First-principles data

compound  symmetry  case  theory  remark  result  experiment
RbBa3O2  Cmcm  -  r2SCAN, from the optical spectrum  -  plasma energy of the free electrons 2.09 eV  -
NbP2S6  P1  -  r2SCAN+rVV10  -  gap slope with pressure -48.5 meV/GPa; calculated gap slope with log volume 0.98 eV; calculated least direct gap slope with log volume 0.27 eV; log moment slope with log volume 0.22; hydrostatic bulk modulus 20.2 GPa  -
RuAuSb6  C2/m  -  r2SCAN+rVV10  -  mean Bader charge (Ru) -0.49 e; mean Bader charge (Au) -0.67 e; mean Bader charge (Sb) 0.19 e  -
Zn2Fe3VO8  C2/m  -  r2SCAN+U  -  vibrational free energy (50 K) 65 meV/atom; vibrational free energy (100 K) 64 meV/atom; vibrational free energy (200 K) 56 meV/atom; vibrational free energy (298 K) 41 meV/atom; vibrational free energy (600 K) -41 meV/atom; vibrational free energy (1000 K) -206 meV/atom  -
Sc3AsTe3  P21/m  Sb substitutional on As, 1 of 4 replaced  BEEF-vdW  doubtful: it includes the strain energy of another functional's geometry  substitution energy 0.93 eV  -
FeGaAl  Pmmm  -  r2SCAN  -  nearest neighbours (Fe–Ga) 2.47 Å; nearest neighbours (Fe–Al) 2.49 Å  -
trirutile nickel tantalate  -  Au substitutional on Ta, 1 of 8 replaced  r2SCAN  -  net spin moment of the cell 8 μB; largest spin moment on one atom 1.686 μB  -
Ga2Se3  I41md  -  r2SCAN+rVV10  -  hydrostatic bulk modulus 28.4 GPa  Ga2Se3 (Cc): bulk modulus 51 GPa (powder, high-pressure X-ray diffraction)
PbGaIO6  P312  -  r2SCAN shifted to the HSE06 gap  -  onset of direct absorption at 1 per μm 3.54 eV; calculated onset above band gap 0.39 eV; onset of direct absorption at 10 per μm 3.95 eV; direct absorption at 589 nm 0.00 per μm; efficiency of an ideal solar cell 0.5 μm thick by direct absorption 1.0 %  -
La2ScPd3Ga4  P-4m2  -  r2SCAN  -  elastic constant (C11) 113 GPa; elastic constant (C12) 82.3 GPa; elastic constant (C13) 84.5 GPa; elastic constant (C33) 119 GPa; elastic constant (C44) 39.8 GPa; elastic constant (C66) 20.2 GPa  -
Sr4Pd  Pm-3m  -  r2SCAN  -  reflectance (450 nm) 46 %; reflectance (550 nm) 58 %; reflectance (633 nm) 73 %; reflectance (650 nm) 73 %  -
ZrTaSe4  C2/m  -  rVV10  -  volume 24.3 Å³ per atom  -
chalcopyrite silver gallium selenide  I-42d  -  BEEF-vdW  -  formation energy -0.45 eV per atom  formation enthalpy -239.4 kJ/mol (298 K, EMF)
Ti2RhGa  Cmmm  -  r2SCAN  -  wavelength (dip in reflectance) 420 nm; reflectance (dip in reflectance) 48 %  -
epsilon-TiH2  I4/mmm  -  r2SCAN  -  absorption of a small sphere in water (400 to 700 nm) 19 μm²/μm³; absorption of a small sphere in water (700 to 1350 nm) 5.4 μm²/μm³  -
LaAg2Al2  P4/nmm  (111) surface  r2SCAN  -  surface energy 1.13 J/m²  -